First-principles data

When rhombohedral Y$_2$NiAl$_6$Si$_4$ [R-3m] is calculated with r2SCAN, the calculated electronic band gap is 0.00 eV. When electrons in CdSnAsP [R3m] is calculated with r²SCAN with spin–orbit coupling (remark: The undoped crystal's own electrons and holes change the coefficient by 10 μV/K or more up to 10¹⁹ per cm³ at 300 K, up to 10²⁰ at 600 K and up to 10²⁰ at 900 K, and the second set's often at heavier doping and lower temperature too. Those values hang on the overlap, and on giving electrons and holes the same relaxation time. r2SCAN can close a real gap. HSE06 gives these bands a gap of 0.05 eV), the thermopower S with 1e+18 carriers/cm³ at 300 K is -33 μV K⁻¹, the thermopower S with 1e+19 carriers/cm³ at 300 K is -52 μV K⁻¹, the thermopower S with 1e+20 carriers/cm³ at 300 K is -71 μV K⁻¹ and the thermopower S with 1e+21 carriers/cm³ at 300 K is -26 μV K⁻¹. We ran derived from HSE06 and from an estimate of the branch point (r²SCAN) on Mg3Zn3In2N2S6 [Pca21] and found that its shifted branch-point energy relative to the conduction band minimum is 0.33 eV. When rhombohedral NaNbO$_3$ [R3c] is calculated with r2SCAN, the wavenumber of the highest-lying longitudinal polar phonon is 858 cm⁻¹. When S replacing O in zircon (ZrSiO$_4$) (1/32 substitution) is calculated with HSE06, the calculated largest E$_g$ near the Fermi energy is 5.117 eV and the calculated HOMO-LUMO gap is 5.117 eV. When undoped ZrSiO4 (I41/amd) is measured, the band gap is 7.1 eV (estimate from synchrotron-excited luminescence spectra). When orthorhombic GaTi$_2$V$_2$Se$_8$ [Imm2] is calculated with r²SCAN shifted to the HSE06 gap, the refractive index along the a axis at 589 nm is 3.22, the refractive index for 589 nm light polarised parallel to the b-axis is 3.98 and the refractive index n$_c$ at 589 nm is 3.60. When orthorhombic Ag$_2$O$_3$(010) with a fcc Au(111) overlayer, fit 2 is calculated with r²SCAN+rVV10 (remark: this method failed a lab check: work of separation), the work of separation W$_{sep}$ is 1.99 J m⁻². When B20 CoSi [P2$_1$3] is calculated with r2SCAN, the cohesive energy is 5.16 eV atom⁻¹.